Computed values

Q: What does r2SCAN meta-GGA give for YScIrO6 in P-31c (at 600 K)?
A: The lattice thermal conductivity κL in the a direction is 3.7 W/(m K), the phonon thermal conductivity along b is 3.7 W/(m K) and the lattice thermal conductivity along the c axis is 2.9 W/(m K).

Q: What does r2SCAN+rVV10 give for MoTeSe in R3m, #160 (at 300 K)?
A: The lattice thermal conductivity is 22 W/(m K), the lattice contribution to thermal conductivity in the isotopically pure limit is 24 W/(m K), the lattice thermal conductivity at a grain size of 100 nm is 10 W/(m K), the thermal diffusivity of the lattice is 13 mm²/s, the volumetric heat capacity at constant volume is 1.68 MJ/(m³ K) and the heat-capacity-weighted anharmonic phonon linewidth as a percentage of frequency is 0.37.

Q: What does r2SCAN meta-GGA give for Sr2BaO3 in P-3m1, #164 (at 300 K)?
A: The lattice thermal conductivity is 4.2 W/(m K), the lattice contribution to thermal conductivity in the isotopically pure limit is 4.2 W/(m K), the lattice thermal conductivity at a grain size of 100 nm is 3.0 W/(m K), the thermal diffusivity of the lattice is 2.1 mm²/s, the volumetric heat capacity at constant volume is 2.05 MJ/(m³ K) and the heat-capacity-weighted anharmonic phonon linewidth as a percentage of frequency is 3.8.

Task: estimate the r2SCAN meta-GGA result for AlZnBS4 in I-4, #82 (at 300 K).
Answer: lattice thermal conductivity κL in the a direction 13 W/(m K), phonon thermal conductivity along b 13 W/(m K) and lattice thermal conductivity along the c axis 16 W/(m K)

Q: What does r2SCAN+rVV10 give for InCs3O3 in P2_1/c, #14 (at 300 K)?
A: The lattice thermal conductivity is 0.73 W/(m K), the lattice contribution to thermal conductivity in the isotopically pure limit is 0.73 W/(m K), the lattice thermal conductivity at a grain size of 100 nm is 0.65 W/(m K), the thermal diffusivity of the lattice is 0.48 mm²/s, the volumetric heat capacity at constant volume is 1.53 MJ/(m³ K) and the heat-capacity-weighted anharmonic phonon linewidth as a percentage of frequency is 5.8.

Q: What does r2SCAN meta-GGA give for PtZn2O4 in Imma, #74 (at 600 K)?
A: The lattice thermal conductivity is 9.0 W/(m K), the lattice contribution to thermal conductivity in the isotopically pure limit is 9.1 W/(m K), the lattice thermal conductivity at a grain size of 100 nm is 5.4 W/(m K), the thermal diffusivity of the lattice is 2.6 mm²/s, the volumetric heat capacity at constant volume is 3.45 MJ/(m³ K) and the heat-capacity-weighted anharmonic phonon linewidth as a percentage of frequency is 3.2.

Task: estimate the r2SCAN+rVV10 result for GaSiTe3 in P-31m, #162 (at 300 K).
Answer: lattice thermal conductivity 1.3 W/(m K), lattice contribution to thermal conductivity in the isotopically pure limit 1.3 W/(m K), lattice thermal conductivity at a grain size of 100 nm 0.94 W/(m K), thermal diffusivity of the lattice 0.94 mm²/s, volumetric heat capacity at constant volume 1.33 MJ/(m³ K) and heat-capacity-weighted anharmonic phonon linewidth as a percentage of frequency 4.9

Task: estimate the r2SCAN+rVV10 result for Ba6AsP3 in R3, #146 (at 300 K).
Answer: lattice thermal conductivity κL in the a direction 1.1 W/(m K), phonon thermal conductivity along b 1.1 W/(m K) and lattice thermal conductivity along the c axis 1.2 W/(m K)

Task: estimate the r2SCAN meta-GGA result for wurtzite-stannite CdCu2SiS4 (at 600 K).
Answer: lattice thermal conductivity κL in the a direction 1.9 W/(m K), phonon thermal conductivity along b 1.5 W/(m K) and lattice thermal conductivity along the c axis 1.9 W/(m K)

Q: What does r2SCAN meta-GGA give for Ba9Ge4O in I4/m (at 300 K)?
A: The lattice thermal conductivity κL in the a direction is 0.44 W/(m K), the phonon thermal conductivity along b is 0.44 W/(m K) and the lattice thermal conductivity along the c axis is 0.70 W/(m K).

Task: estimate the r2SCAN+rVV10 result for BaSbBr in P21/m (at 300 K) (remark: metallic, and in good metals electrons carry most of the heat; the lattice part leaves out scattering by electrons, so may be too high).
Answer: lattice thermal conductivity 2.8 W/(m K), lattice contribution to thermal conductivity in the isotopically pure limit 2.8 W/(m K), lattice thermal conductivity at a grain size of 100 nm 2.2 W/(m K), thermal diffusivity of the lattice 2.3 mm²/s, volumetric heat capacity at constant volume 1.20 MJ/(m³ K) and heat-capacity-weighted anharmonic phonon linewidth as a percentage of frequency 1.2

Q: What does r2SCAN+rVV10 give for NbSe2Cl2 in P-1, #2 (at 300 K)?
A: The lattice thermal conductivity κL in the a direction is 5.0 W/(m K), the phonon thermal conductivity along b is 7.2 W/(m K) and the lattice thermal conductivity along the c axis is 2.0 W/(m K).

Q: What does r2SCAN meta-GGA give for YSeO3F in P2_1/c, #14 (at 600 K)?
A: The lattice thermal conductivity is 1.7 W/(m K), the lattice contribution to thermal conductivity in the isotopically pure limit is 1.7 W/(m K), the lattice thermal conductivity at a grain size of 100 nm is 1.5 W/(m K), the thermal diffusivity of the lattice is 0.60 mm²/s, the volumetric heat capacity at constant volume is 2.86 MJ/(m³ K) and the heat-capacity-weighted anharmonic phonon linewidth as a percentage of frequency is 5.0.

Q: What does r2SCAN meta-GGA give for Ca2SrF6 in I4/mmm, #139 (at 600 K)?
A: The lattice thermal conductivity κL in the a direction is 3.2 W/(m K), the phonon thermal conductivity along b is 3.2 W/(m K) and the lattice thermal conductivity along the c axis is 2.3 W/(m K).

Task: estimate the r2SCAN meta-GGA result for AlCuLa2S5 in Cmc2_1, #36 (at 600 K).
Answer: lattice thermal conductivity κL in the a direction 1.5 W/(m K), phonon thermal conductivity along b 0.68 W/(m K) and lattice thermal conductivity along the c axis 0.82 W/(m K)

Experimentally, FeCuO2 (R-3m) has a thermal conductivity of 8.6 W/(m K) (301 K).
Q: What does r2SCAN+U give for 3R-FeCuO2 (at 300 K)?
A: The lattice thermal conductivity is 23 W/(m K), the lattice contribution to thermal conductivity in the isotopically pure limit is 23 W/(m K), the lattice thermal conductivity at a grain size of 100 nm is 12 W/(m K), the thermal diffusivity of the lattice is 8.0 mm²/s, the volumetric heat capacity at constant volume is 2.87 MJ/(m³ K) and the heat-capacity-weighted anharmonic phonon linewidth as a percentage of frequency is 2.0.

Q: What does r2SCAN+U give for PdMnAsO6 in C2/c, #15 (at 600 K)?
A: The lattice thermal conductivity κL in the a direction is 8.4 W/(m K), the phonon thermal conductivity along b is 6.9 W/(m K) and the lattice thermal conductivity along the c axis is 3.5 W/(m K).

Q: What does r2SCAN+U give for delafossite CuCoO2 in R-3m (at 300 K)?
A: The lattice thermal conductivity is 120 W/(m K), the lattice contribution to thermal conductivity in the isotopically pure limit is 120 W/(m K), the lattice thermal conductivity at a grain size of 100 nm is 46 W/(m K), the thermal diffusivity of the lattice is 40 mm²/s, the volumetric heat capacity at constant volume is 2.99 MJ/(m³ K) and the heat-capacity-weighted anharmonic phonon linewidth as a percentage of frequency is 1.2.